Simulation summary

SrYCuSe3 (space group Pnma) / DFT (r2SCAN) / calculated band gap Eg 1.35 eV
Mg1 Mn4 S5 (space group I4/mmm) / DFT (r2SCAN) / calculated band gap Eg 1.84 eV
zirconium diantimonide (space group I4/mcm) / DFT (r2SCAN) / calculated band gap Eg 0.00 eV
Pt2 S2 Se4 Ti1 (space group P3m1), -1.5% (0001) biaxial strain, out-of-plane dimension fixed / HSE06+D3(BJ) / calculated band gap Eg 0.00 eV
GaAlTe3 (space group Cmc21) / rev-vdW-DF2 / calculated band gap Eg 0.65 eV
Ac1 F2 O4 Tc1 (space group P1) / hybrid DFT (HSE06) / calculated band gap Eg 4.90 eV
chromium phosphate (space group Pnma) / hybrid DFT (HSE06) / calculated band gap Eg 4.40 eV
Ge2 Nd1 Ni2 (space group I4/mmm) / DFT (r2SCAN) (remark: 4f levels left out) / calculated band gap Eg 0.00 eV
Ge1 Ir3 Si1 Ti1 (space group P-6m2) / mBEEF / calculated band gap Eg 0.00 eV
C26H20N2S6 (space group P-1) / hybrid DFT (HSE06) / calculated band gap Eg 1.07 eV
defect chalcopyrite CdAl2Te4 / hybrid DFT (HSE06) / calculated band gap Eg 2.58 eV
K3 La3 S3 Se1 Te2 (space group Cm) / HISS / calculated band gap Eg 2.90 eV
Lu2 O2 Te1 (space group P-3m1), ε_biax = +1% in the (10-10) plane / r²SCAN+D4 / calculated band gap Eg 0.54 eV
Ga2 Mn1 Sn6 (space group P-62m) / LAK (remark: not the ground state) / calculated band gap Eg 0.00 eV
cadmium arsenide (space group I41/acd) / PBE0 / calculated band gap Eg 0.53 eV [measured: optical gap = 0.2 eV (5 K, infrared reflectivity)]
Ba3 Sb4 Sn2 (space group C2/c) / hybrid DFT (HSE06) / calculated band gap Eg 0.64 eV